Simulation summary

## Nb2Ir3Ru3 (space group P-3m1), 2 + 2 superlattice
HISS+SOC results
calculated band gap: 0.00 eV

## Mn2 O20 Ta6 Zn3 (space group P1)
hybrid DFT (HSE06) results
calculated band gap: 3.02 eV

## ordered LaSe0.5S0.5 (space group P4/mmm)
hybrid DFT (HSE06) results
calculated band gap: 0.00 eV

## triclinic BiNiO3
GW (G0W0@r2SCAN) results
calculated band gap: 0.95 eV
experiment: band gap 1.1 eV (triclinic distorted perovskite, powder, soft X-ray emission and absorption)

## B1 H4 P1 (space group Pmn21)
hybrid DFT (HSE06) results
calculated band gap: 5.82 eV

## Ag2 Si1 Te3 (space group Cmc21)
hybrid DFT (HSE06) results
calculated band gap: 1.30 eV

## MgZrAu (space group P-62m)
hybrid DFT (HSE06) results
calculated band gap: 0.00 eV

## Sn1 Sr2 (space group Pnma)
hybrid DFT (HSE06) results
calculated band gap: 0.59 eV

## Ga4Al2As5Sb (space group P3m1)
PBE0 results
calculated band gap: 1.43 eV

## N8 Sr4 Th3 Zr1 (space group R-3m)
DFT (r2SCAN) results
calculated band gap: 0.83 eV

## Au3 Mg2 Sn1 Sr3(010) surface (space group Amm2), 13.5 Å thick layer
HSE12s results
calculated band gap: 0.00 eV

## Tl2MgCl4 (space group Cmce)
DFT (r2SCAN) results
calculated band gap: 4.28 eV

## Br4 Ga1 In2 Tl1 (space group P2/m)
hybrid DFT (HSE06) results
calculated band gap: 1.77 eV

## Li3 Np2 Pd1 S6 (space group C2/m)
hybrid DFT (HSE06) results
calculated band gap: 1.38 eV

## Mn1 Si2 (space group P6422), same cell size and shape as VSi2
DFT-LDA results
calculated band gap: 0.00 eV

## ordered W0.5Mo0.5S0.5Te1.25Se0.25 (space group Cm), (001)-plane biaxial strain: -1.5%
HSE06+D3 results
calculated band gap: 1.32 eV

## Ag1 Cu2 I4 (space group P-42m), +2.4% biaxial strain parallel to (001), zero out-of-plane strain
DFT (PBEsol) results
calculated band gap: 0.00 eV

## 1T-ZrTe2, uniaxial [1-100] strain of +1.5%
r2SCAN+rVV10 results
calculated band gap: 0.00 eV

## C3H6O (space group P21/c)
rVV10 results
calculated band gap: 3.37 eV

## Ag2 As1 Cr2 S6 (space group C2/m)
hybrid DFT (HSE06) results
calculated band gap: 0.92 eV

## Cs3 Pr2 Se6 Sm1 (space group C2/m)
hybrid DFT (HSE06) results
remark: 4f levels left out
calculated band gap: 2.57 eV

## Mg6 O8 Ti1 (space group Fm-3m), uniaxial [001] strain of -1%
hybrid DFT (HSE06) results
calculated band gap: 5.54 eV

## CaScTaAu2 (space group I-4m2)
OFR2 results
calculated band gap: 0.00 eV

## As4 Ga3 Ge5 K1 La2 O2 (space group P2/m)
hybrid DFT (HSE06) results
calculated band gap: 0.60 eV

## Cu1 Ir4 O18 Sr5 (space group P1)
hybrid DFT (HSE06) results
calculated band gap: 2.00 eV

## Pt3 Ru2(10-11) surface (space group R-3m), 4.7 Å thick layer
v2-sregTM results
calculated band gap: 0.00 eV

## Ca1 La1 N1 S1 (space group R3m)
hybrid DFT (HSE06) results
calculated band gap: 2.89 eV

## chalcopyrite CdSiAs2 (space group I-42d), under +3% shear between [110] and [001]
B3LYP+SOC results
calculated band gap: 1.20 eV
experiment: unstrained CdSiAs2 (I-42d): band gap 1.55 eV

## Ba1 F1 H1 O1 (space group Pmn21)
hybrid DFT (HSE06) results
calculated band gap: 6.11 eV

## C1 Os7 V2 (space group P-6m2)
hybrid DFT (HSE06) results
calculated band gap: 0.00 eV

## Y5NiSe4 (space group I4/m)
hybrid DFT (HSE06) results
calculated band gap: 0.00 eV

## ordered Rb0.5Li0.5Br(100) surface (space group Immm), 6.4 Å thick layer
vdW-DF3-opt2 results
calculated band gap: 3.39 eV